Calculations on Nb₅Cu₂Ba₆O₂₁ (P2/m) with r2SCAN yield a max. atomic moment of 0.61 μ_B, a saturation magnetic polarisation J_s of 0.00 T and a lowest energy among non-FM spin configurations, referenced to FM of -50.2 meV per magnetic atom.
Calculations on Zr₁₅AgO₃₂ (P1) with r2SCAN yield a max. atomic moment of 0.28 μ_B, a saturation magnetic polarisation J_s of 0.00 T and a lowest energy among non-FM spin configurations, referenced to FM of -2 meV per magnetic atom.
With r2SCAN+rVV10, we obtain for L12 InLa₃ (Pm3̄m) (remark: the magnetic order is undecided) a max. atomic moment of 0.14 μ_B, a saturation magnetic polarisation J_s of 0.06 T, an absolute spin polarisation at the Fermi level of 15 % and a lowest energy among non-FM spin configurations, referenced to FM of 1 meV per magnetic atom.
With r2SCAN, we obtain for Ni₁₂Fe₃Nb (P4/mmm) (remark: the magnetic order is undecided) a max. atomic moment of 3.26 μ_B, a saturation magnetic polarisation J_s of 0.00 T, an absolute spin polarisation at the Fermi level of 0.00 % and a lowest energy among non-FM spin configurations, referenced to FM of -1 meV per magnetic atom.
With r2SCAN+U, we obtain for AlMnBO₅ (P2₁/c) a max. atomic moment of 2.50 μ_B, a saturation magnetic polarisation J_s of 0.00 T and a lowest energy among non-FM spin configurations, referenced to FM of -5 meV per magnetic atom.
Calculations on BaSr5As3 (P-1) with r2SCAN (remark: the magnetic order is undecided) yield a max. atomic moment of 0.09 μ_B and a saturation magnetic polarisation J_s of 0.00 T.
With r2SCAN+U, we obtain for Ca₃CoSe₄O₁₂ (I4₁/a) (remark: the magnetic order is undecided) a max. atomic moment of 2.51 μ_B, a saturation magnetic polarisation J_s of 0.11 T and a lowest energy among non-FM spin configurations, referenced to FM of 0.0 meV per magnetic atom.
Calculations on RhLi₂ (P6₃/mmc) with r2SCAN (remark: the magnetic order is undecided) yield a max. atomic moment of 0.15 μ_B, a saturation magnetic polarisation J_s of 0.00 T, an absolute spin polarisation at the Fermi level of 0.00 % and a lowest energy among non-FM spin configurations, referenced to FM of 0.0 meV per magnetic atom.
Calculations on BFO (P2₁) with HSE06 yield a max. atomic moment of 3.96 μ_B and a saturation magnetic polarisation J_s of 0.00 T. As measured, BiFeO3 (R3c) has an ordered moment of 3.75 μB (for Fe) and a saturation magnetisation of 0.0013 T (298 K, approximate, epitaxial film of an antiferromagnet).
With r2SCAN, we obtain for MnGe₂ (I4/mcm) a max. atomic moment of 2.69 μ_B, a saturation magnetic polarisation J_s of 0.00 T, an absolute spin polarisation at the Fermi level of 0.00 % and a lowest energy among non-FM spin configurations, referenced to FM of -18 meV per magnetic atom.
Calculations on ZnCoPF (P2₁/c) with r2SCAN+rVV10 (remark: the magnetic order is undecided) yield a max. atomic moment of 0.28 μ_B, a saturation magnetic polarisation J_s of 0.04 T, an absolute spin polarisation at the Fermi level of 34 % and a lowest energy among non-FM spin configurations, referenced to FM of 0.0 meV per magnetic atom.
Calculations on PtNi₂CuO₅ (C2/m) with r2SCAN+U yield a max. atomic moment of 1.67 μ_B, a saturation magnetic polarisation J_s of 0.00 T and a lowest energy among non-FM spin configurations, referenced to FM of -92 meV per magnetic atom.
With r2SCAN+U, we obtain for V3O7 (P21/c) a max. atomic moment of 0.75 μ_B and a saturation magnetic polarisation J_s of 0.08 T.
Calculations on RuFe (P6₃/mmc) with PBEsol yield a max. atomic moment of 1.30 μ_B, a saturation magnetic polarisation J_s of 0.00 T, an absolute spin polarisation at the Fermi level of 0.00 % and a lowest energy among non-FM spin configurations, referenced to FM of -27 meV per magnetic atom.
Calculations on Sn₄FeCu₇Se₄S₈ (P1) with r2SCAN yield a max. atomic moment of 3.29 μ_B, a saturation magnetic polarisation J_s of 0.00 T and a lowest energy among non-FM spin configurations, referenced to FM of -28 meV per magnetic atom.
With r2SCAN, we obtain for Cu2RuWO6 (C2/m) a max. atomic moment of 0.95 μ_B, a saturation magnetic polarisation J_s of 0.00 T and a lowest energy among non-FM spin configurations, referenced to FM of -9 meV per magnetic atom.
Calculations on PdPuSi₃ (I4mm) with r2SCAN (remark: the magnetic order is undecided) yield a max. atomic moment of 5.04 μ_B, a saturation magnetic polarisation J_s of 0.70 T, an absolute spin polarisation at the Fermi level of 69 % and a lowest energy among non-FM spin configurations, referenced to FM of 2 meV per magnetic atom.
With r2SCAN, we obtain for CuHf2O5 (P-1) a max. atomic moment of 0.64 μ_B, a saturation magnetic polarisation J_s of 0.00 T and a lowest energy among non-FM spin configurations, referenced to FM of -36 meV per magnetic atom.
With r2SCAN+rVV10, we obtain for VOSe (P1) (remark: the magnetic order is undecided) a max. atomic moment of 1.28 μ_B, a saturation magnetic polarisation J_s of 0.25 T, an absolute spin polarisation at the Fermi level of 40 % and a lowest energy among non-FM spin configurations, referenced to FM of 0.0 meV per magnetic atom.
Calculations on Fe₉O₁₀ (P1̄) with HSE06 yield a max. atomic moment of 3.94 μ_B, a saturation magnetic polarisation J_s of 0.00 T and a lowest energy among non-FM spin configurations, referenced to FM of -33 meV per magnetic atom. As measured, Fe0.9O (alloy, Fm-3m) has a saturation magnetisation of 0.251 T (298 K, anomalous ferromagnetic-like off-stoichiometric sputtered film, antiferromagnetic in bulk, SQUID magnetometry).
With r2SCAN, we obtain for LaMn2Si2 (I4/mmm) a max. atomic moment of 3.53 μ_B, a saturation magnetic polarisation J_s of 0.00 T, an absolute spin polarisation at the Fermi level of 0.00 % and a lowest energy among non-FM spin configurations, referenced to FM of -127 meV per magnetic atom. Experiment gives it an ordered moment of 2.74 μB (for Mn, 4.2 K, neutron powder diffraction) and a saturation moment per atom of 0.616 μB (ThCr2Si2 type, powder, 4.2 K, at 20 kOe, Faraday method).
Calculations on MnMg₄Te₄Se (I4̄) with r2SCAN+rVV10 yield a max. atomic moment of 4.40 μ_B, a saturation magnetic polarisation J_s of 0.00 T and a lowest energy among non-FM spin configurations, referenced to FM of -1 meV per magnetic atom.
Calculations on SnMnCs₂Te₄ (Fddd) with r2SCAN+rVV10 yield a max. atomic moment of 4.37 μ_B, a saturation magnetic polarisation J_s of 0.00 T and a lowest energy among non-FM spin configurations, referenced to FM of -6 meV per magnetic atom.
Calculations on Hf₆BiCeSi₈O₃₂ (Cm) with r2SCAN (remark: the magnetic order is undecided) yield a max. atomic moment of 0.15 μ_B, a saturation magnetic polarisation J_s of 0.02 T and a lowest energy among non-FM spin configurations, referenced to FM of 0.0 meV per magnetic atom.